First-principles data

We ran B1WC on a neutral Li vacancy in NpLi₄O₅ (#87) (cell size N_atoms = 30) (remark: doubtful) and found that its computed largest Eg near the Fermi energy is 1.665 eV.
When a Sb-for-S substitution (site 1 of 3) in InCu₃BaS₄ (#40) (sublattice concentration 1/16) is calculated with PBEsol, the computed largest Eg near the Fermi energy is 0.607 eV and the computed E_LUMO − E_HOMO is 0.000 eV. Experiment gives undoped InCu3BaS4 (Ama2) a band gap of 2.02 eV (UV-vis diffuse reflectance).
We ran DD-r2SCANH on a neutral Ga vacancy in TaGaO₄ (#30) (cell size N_atoms = 24) and found that its computed largest Eg near the Fermi energy is 2.672 eV, its computed E_LUMO − E_HOMO is 2.352 eV, its total spin magnetic moment of the cell is 3 Bohr magnetons and its maximum spin magnetic moment on a single atom is 0.800 Bohr magnetons. In the lab, undoped TaGaO4 (P2/c) shows a band gap of 4.61 eV (powder, diffuse reflectance).
We ran HSE12s on an Er-for-Sc substitution in thortveitite (Sc₂Si₂O₇) (#12) (sublattice concentration 1/8) (remark: doubtful) and found that its computed largest Eg near the Fermi energy is 6.998 eV.
We ran TM on a Co-for-vanadium substitution in tetragonal zircon VBiO₄ (sublattice concentration 1/6) (remark: doubtful: the moment doesn't fit the electron count, so bands are partly filled on this k-mesh) and found that its computed largest Eg near the Fermi energy is 0.315 eV and its computed E_LUMO − E_HOMO is 0.000 eV.
We ran PBE0 on a Zr-for-Ta substitution (site 2 of 2) in calciotantite (Ta₄CaO₁₁) (sublattice concentration 1/8) and found that its computed largest Eg near the Fermi energy is 2.939 eV, its computed E_LUMO − E_HOMO is 2.838 eV, its total spin magnetic moment of the cell is 1 Bohr magnetons and its maximum spin magnetic moment on a single atom is 0.445 Bohr magnetons. In the lab, undoped Ta4CaO11 (P6322) shows a band gap of 4.4 eV (powder).
When Fe₂Ba₃O₅Br₂ (#199) is calculated with PBE0 (remark: not the ground state), the computed largest Eg near the Fermi energy is 4.110 eV, the computed E_LUMO − E_HOMO is 4.110 eV and the maximum spin magnetic moment on a single atom is 4.119 Bohr magnetons.
We ran r2SCAN+D4 on K2As3 (Fmmm) and found that its computed largest Eg near the Fermi energy is 0.622 eV and its computed E_LUMO − E_HOMO is 0.622 eV.
When a neutral Si vacancy (next to 1 C) in Si₇C₄Ge₃ (#146) (cell size N_atoms = 42) is calculated with TASK, the computed largest Eg near the Fermi energy is 0.345 eV and the computed E_LUMO − E_HOMO is 0.345 eV.
When GaIn₄P₃Sb₂ (#119) is calculated with r²SCAN, the computed largest Eg near the Fermi energy is 0.253 eV and the computed E_LUMO − E_HOMO is 0.253 eV.
We ran HSE06 on a neutral Li interstitial in Zn₂SSe (#25) (cell size N_atoms = 24) and found that its computed largest Eg near the Fermi energy is 2.424 eV and its computed E_LUMO − E_HOMO is 0.000 eV.
When a Ca-for-Mg substitution in Zn₂MgS₂Se (#8) (sublattice concentration 1/6) is calculated with DD-RSH-CAM, the computed largest Eg near the Fermi energy is 3.891 eV and the computed E_LUMO − E_HOMO is 3.891 eV.
We ran HSE06 on N substituting for S in vysotskite (PdS) (P42/m) (1 in 16) and found that its computed largest Eg near the Fermi energy is 0.392 eV and its computed E_LUMO − E_HOMO is 0.000 eV. When PdS (P42/m) is measured, the band gap is 1.6 eV (approximate, n-type).
When a Ge-for-Si substitution (site 5 of 5) in SnSi₄ (#119) (sublattice concentration 1/40) is calculated with HISS+SOC, the computed largest Eg near the Fermi energy is 0.740 eV and the computed E_LUMO − E_HOMO is 0.740 eV.
We ran TPSSh on Ga₆AlInSb₈ (#42) (large pair separation) and found that its computed largest Eg near the Fermi energy is 0.656 eV and its computed E_LUMO − E_HOMO is 0.656 eV.
When Al₆P₅Sb (#5) is calculated with HSE06, the computed largest Eg near the Fermi energy is 1.772 eV and the computed E_LUMO − E_HOMO is 1.772 eV.
When N substituting for O (site 3 of 6) in CsAuI4O12 (C2) (8.33% N) is calculated with LDA (remark: doubtful), the computed largest Eg near the Fermi energy is 1.255 eV. When undoped CsAuI4O12 (C2) is measured, the band gap is 2.6 eV.
When a Pd-for-In substitution in thortveitite-type In₂Si₂O₇ (sublattice concentration 1/6) is calculated with HSE06 (remark: doubtful), the computed largest Eg near the Fermi energy is 2.390 eV.
When Hg3Zn3S4Se2 (Pmm2) is calculated with r²SCAN, the computed largest Eg near the Fermi energy is 0.425 eV and the computed E_LUMO − E_HOMO is 0.425 eV.
We ran DD-RSH-CAM on a neutral O vacancy (next to 2 Sc) in Ba3Sc2WO9 (P-3m1) (30-atom cell) (remark: doubtful: the moment doesn't fit the electron count, so bands are partly filled on this k-mesh) and found that its computed largest Eg near the Fermi energy is 2.664 eV, its computed E_LUMO − E_HOMO is 0.000 eV, its total spin magnetic moment of the cell is 1.5 Bohr magnetons and its maximum spin magnetic moment on a single atom is 0.289 Bohr magnetons.
We ran RS-DDH on a neutral S-on-Se antisite in Sn₅S₈Se₂ (#164) (cell size N_atoms = 45) and found that its computed largest Eg near the Fermi energy is 1.624 eV and its computed E_LUMO − E_HOMO is 1.624 eV. In the lab, undoped SnS1.6Se0.4 (alloy, P-3m1) shows an optical gap of 1.9 eV (300 K, piezoreflectance).
When a neutral In-on-Al antisite (site 1 of 2) in AlInN₂ (#160) (cell size N_atoms = 32) is calculated with HSE06, the computed largest Eg near the Fermi energy is 1.570 eV and the computed E_LUMO − E_HOMO is 1.570 eV. When Al0.5In0.5N (alloy, wurtzite, P63mc) is measured, the optical gap is 2.56 eV (film, sputtered on sapphire, degenerate n-type 10^20-10^21 cm-3, Burstein-Moss shifted).
We ran PBEsol0 on a W-for-Ca substitution in CaGe₂O₅ (#2) (sublattice concentration 1/4) (remark: doubtful: the cell isn't fully relaxed) and found that its computed largest Eg near the Fermi energy is 2.354 eV, its computed E_LUMO − E_HOMO is 0.000 eV, its total spin magnetic moment of the cell is 3 Bohr magnetons and its maximum spin magnetic moment on a single atom is 1.594 Bohr magnetons.
When a Rh-for-Li substitution in ferroelectric NbLiO₃ (sublattice concentration 1/14) is calculated with PBEsol (remark: doubtful), the computed largest Eg near the Fermi energy is 0.935 eV. In the lab, undoped NbLiO3 (R3c) shows an optical gap of 3.78 eV.
We ran r2SCAN+D3(BJ) on ZnCd₃SSe₃ (#6) and found that its computed largest Eg near the Fermi energy is 1.162 eV and its computed E_LUMO − E_HOMO is 1.162 eV.
When a Pt-for-Mg substitution in wurtzite MgSe (#186) (sublattice concentration 1/24) is calculated with r²SCAN (remark: doubtful), the computed largest Eg near the Fermi energy is 1.475 eV. Experiment gives undoped MgSe (zincblende, F-43m) a band gap of 4.0 eV.
We ran DD-r2SCANH on a neutral He interstitial in Sr₄OCl₆ (#186) (cell size N_atoms = 44) and found that its computed largest Eg near the Fermi energy is 7.992 eV and its computed E_LUMO − E_HOMO is 7.992 eV.
When a neutral Te-on-Se antisite (site 1 of 2) in MoW₂Se₂Te₄ (#156) (cell size N_atoms = 36) is calculated with HSE06, the computed largest Eg near the Fermi energy is 0.809 eV and the computed E_LUMO − E_HOMO is 0.809 eV.
When a Si-for-In substitution (next to 1 In and 3 S) in GaIn₃SeS₃ (#6) (sublattice concentration 1/12) is calculated with HSE06, the computed largest Eg near the Fermi energy is 1.717 eV and the computed E_LUMO − E_HOMO is 0.000 eV.
When MnS₂O₆F₂ (#147) is calculated with HSE06, the computed largest Eg near the Fermi energy is 6.111 eV, the computed E_LUMO − E_HOMO is 6.111 eV and the maximum spin magnetic moment on a single atom is 4.633 Bohr magnetons.
We ran DSH+SOC on an In-for-Ga substitution in Al₂GaP₂Sb (#119) (sublattice concentration 1/5) and found that its computed largest Eg near the Fermi energy is 1.542 eV and its computed E_LUMO − E_HOMO is 1.542 eV.
We ran HISS on a neutral S vacancy (2-fold site) in Bi₂MnGeS₆ (#146) (cell size N_atoms = 30) (remark: not the ground state; doubtful: the cells may differ in a second way, such as a distortion that only some of them made, so their differences needn't come from the stated change) and found that its computed largest Eg near the Fermi energy is 0.393 eV, its computed E_LUMO − E_HOMO is 0.393 eV, its total spin magnetic moment of the cell is 13 Bohr magnetons and its maximum spin magnetic moment on a single atom is 4.487 Bohr magnetons.